The first ionization energy of xenon is 1170 kJ/mol.

For niobium, the first ionization energy is 652 kJ/mol.